Calculated properties

Li<sub>3</sub>TaO<sub>4</sub> (space group I4/mmm, tetragonal) / DFT-r2SCAN / calculated band-gap energy: 2.09 eV [observed: Li3TaO4 (alloy, Fm-3m): band gap 4.65 eV]
NaGe(CO<sub>3</sub>)(PO<sub>4</sub>) (space group P2<sub>1</sub>/m, monoclinic) / DFT-r2SCAN / electron DOS mass m<sub>de</sub>: 0.71 m_e / N<sub>C</sub> (300 K): 1.5e+19 cm⁻³ / energy separation to the next conduction band: 0.90 eV / hole effective mass: 31 m_e / hole DOS mass m<sub>dh</sub>: 35 m_e / valence band effective density of states N<sub>v</sub> at room temperature: 5.1e+21 cm⁻³